DFT results

At the r2SCAN meta-GGA level, a dilute Pt solute in SrAg4Sb2 (R-3m) (remark: it replaces Ag) shows a dissolution energy at saturation of 1.09 eV and a solute misfit volume of -4.5 Å³ per solute atom.
According to GGA-PBEsol, scandium lutetium oxide (Sc3LuO6) (P3m1, no. 156) has an average volume per atom of 11.2 Å³ per atom.
At the r2SCAN+rVV10 level, FrHPo (Amm2, no. 38) shows a width of the energy range where the principal components of Re ε differ in sign of 2.70 eV and an average interband contribution to Im(ε) in the 800–2500 nm range of 0.06.
At the r2SCAN meta-GGA level, LuWO4Cl(111) surface (P-1, no. 2) (LuO-terminated, with OCl beneath) shows an outward displacement of the outermost O atoms relative to the slab centre of -0.19 Å and an outward displacement of the outermost Lu atoms relative to the slab centre of -0.48 Å.
At the HSE06 + spin-orbit coupling level, Ge3As2P (C2/m, no. 12) shows a σ/τ (undoped, best-conducting axis, 600 K) of 0.00089 ×10¹⁸ per Ω m s, a σ/τ (undoped, best-conducting axis, 900 K) of 0.039 ×10¹⁸ per Ω m s, an undoped electrical conductivity over relaxation time along the second principal axis at 600 K of 0.00057 ×10¹⁸ per Ω m s, an undoped electrical conductivity over relaxation time along the second principal axis at 900 K of 0.028 ×10¹⁸ per Ω m s, a smallest principal value of intrinsic σ/τ at 600 K of 0.00041 ×10¹⁸ per Ω m s and a smallest principal value of intrinsic σ/τ at 900 K of 0.017 ×10¹⁸ per Ω m s.
According to r2SCAN+rVV10 shifted to the HSE06 gap, C16H16ClNO3 (P2_1, no. 4) has an optical absorption edge at 1 μm⁻¹ (direct transitions only) of 3.37 eV, a computed energy difference ΔE (absorption onset minus band gap) of 0.01 eV, an optical absorption edge at 10 μm⁻¹ (direct transitions only) of 3.37 eV, an α_direct at λ = 589 nm of 0.00 per μm and a photovoltaic efficiency limit of a 0.5 μm film from direct optical transitions of 1.8 %.
At the r2SCAN with HSE06 band edges level, Cl on O's site in alpha-quartz-type GaAsO4 (P3121) (site 6c at 0.1 0.7 0.79) shows a ZPL energy for hole capture by the -1 charge state of 3.91 eV, a reorganisation energy λ for hole capture by a centre of charge -1 of 1.23 eV, an avg. phonon energy (h⁺ capture at q = -1) of 53 meV, a Huang–Rhys factor S (lower bound, hole capture, q = -1) of 23.1, a classical hole capture barrier from the configuration coordinate diagram (initial charge -1) of 1.47 eV and a photoluminescence peak energy for radiative recombination of a valence-band hole with the defect in charge state -1 of 2.68 eV.
At the r2SCAN meta-GGA level, triclinic bismuth orthotantalate(001) surface (O-terminated, with Bi, O, O, Ta and O beneath) shows an azimuthally averaged tensile surface stress of 1.1 N/m.
At the r2SCAN+rVV10 level, intermetallic CaInBi (Cmcm, no. 63) shows a ρλ along the worst axis of 429 ×10⁻¹⁶ Ω m².
At the GGA-PBEsol level, BaCa2P2 (P-3m1) shows a computed minimum direct band gap of 1.391 eV.
Experiment gives Fe2Mo3O8 (P63mc) an ordered moment of 4.6 μB (for Fe, 4.2 K, neutron powder diffraction). At the rVV10 level, iron molybdenum oxide (Fe2Mo3O8) (P6_3mc, no. 186) shows a spin moment of iron of 3.28 μB and a spin moment of molybdenum of 0.06 μB.
At the r2SCAN+SOC level, intermetallic Ca2PdAu3In2 (P3m1, no. 156) (under 4 GPa) shows a N(E) within ~0.2 eV of EF of 0.450 states/eV per atom.
At the r2SCAN meta-GGA level, intermetallic GaAl (C2/m, no. 12) shows an average QTAIM atomic volume of Ga of 18.5 Å³ and an average QTAIM atomic volume of Al of 14.6 Å³.
According to mBEEF, the (010) surface of cadmium zinc selenide (CdZn2Se3) (Cc, no. 9) (film thickness 18.4 Å) (remark: doubtful: it includes the strain energy of another functional's geometry) has a surface energy of 0.33 J/m^2.
According to r2SCAN meta-GGA, copper scandium tin selenide (CuScSnSe3) (P2_1/m, no. 11) has a number of electrons in occupied 4p states per Se atom of 4.7 and a selenium 4p band centre (filled states only, valence band top at zero) of -3.13 eV.
At the r2SCAN meta-GGA level, the (0001) surface of lithium niobium oxide (Li7NbO6) (R3, no. 146) shows a surface energy of 0.63 J/m^2.
At the r2SCAN meta-GGA level, intermetallic MnRh2Ga3 (P4/mmm, no. 123) (remark: metallic, and in good metals electrons carry most of the heat) shows a Pugh ratio (K/G) of 2.29, a longitudinal elastic wave velocity (vl) of 5.01 km s⁻¹, a transverse elastic wave velocity vt of 2.63 km s⁻¹, an average elastic wave velocity vm of 2.94 km s⁻¹, a T_Debye of 366 K and a minimal lattice thermal conductivity (k_min) of 1.0 W/m·K.
At the r2SCAN + spin-orbit coupling level, hole carriers in B1 lanthanum monophosphide (remark: The undoped crystal's own electrons and holes change the coefficient by 10 μV/K or more up to 10¹⁹ per cm³ at 300 K, up to 10²⁰ at 600 K and up to 10²⁰ at 900 K, and the second set's often at heavier doping and lower temperature too. Those values, of which some even have their sign reversed, hang on the gap, and on giving electrons and holes the same relaxation time. r2SCAN usually makes a gap too narrow. HSE06 gives these bands a gap of 0.07 eV) shows a 600 K Seebeck coefficient when doped to 1e+18 carriers per cubic centimeter of -62 uV/K, a 600 K Seebeck coefficient when doped to 1e+19 carriers per cubic centimeter of -23 uV/K, a 600 K Seebeck coefficient when doped to 1e+20 carriers per cubic centimeter of 183 uV/K and a 600 K Seebeck coefficient when doped to 1e+21 carriers per cubic centimeter of 120 uV/K.
At the r2SCAN + spin-orbit coupling level, Ba(OCN)I (Pnma, no. 62) shows an energy separation of the spin-split valence bands of 0.00 meV, a valence-band spin-splitting constant of 0.00 eV Å, a spin splitting ΔCB of 0.00 meV and a spin-splitting coefficient α for conduction electrons of 0.00 eV Å.
According to GGA-PBEsol, strontium gold antimonide (Sr2AuSb) (P4/mmm, no. 123) has an electron-phonon resistivity at 300 K of 46.9 uOhm cm.
According to r2SCAN meta-GGA, intermetallic Hf2CoZn (P4/mmm, no. 123) has a C_abs/V of a small sphere in water (400–700 nm) of 12 μm²/μm³ and a C_abs/V of a small sphere in water (700–1350 nm) of 4.0 μm²/μm³.
According to r2SCAN + spin-orbit coupling, hole carriers in Cd4Te3S (Pmm2, no. 25) (remark: The undoped crystal's own electrons and holes change the coefficient by 10 μV/K or more up to 10¹⁸ per cm³ at 900 K, and the second set's often at heavier doping and lower temperature too. Those values hang on the gap, and on giving electrons and holes the same relaxation time. r2SCAN usually makes a gap too narrow. HSE06 gives these bands a gap of 1.15 eV) has a maximum power factor per unit relaxation time (PF/τ) at 300 K of 5.7 ×10¹⁰ W/(m K² s), a maximum power factor per unit relaxation time (PF/τ) at 600 K of 15 ×10¹⁰ W/(m K² s) and a maximum power factor per unit relaxation time (PF/τ) at 900 K of 24 ×10¹⁰ W/(m K² s).
According to r2SCAN meta-GGA, Cu3(PO4)2 (copper(II) orthophosphate) (P-1, no. 2) (evaluated at temperature T = 300 K) has a median group velocity of heat-carrying phonons along the direction of lowest thermal conductivity of 1.3 km s⁻¹ and a median lifetime of phonons carrying heat along the worst-conducting direction of 5.3 ps.
At the r2SCAN meta-GGA level, calcium silver fluoride (Ca2AgF6) (P-1, no. 2) shows a rigidity modulus of 32.3 GPa, an elastic modulus of 84.1 GPa, a Poisson coefficient of 0.30, a crystallographic density Dx of 4.10 g/cc, a bulk modulus of 68.9 GPa and a universal anisotropy index (5G_V/GR + KV/KR − 6) of 0.59.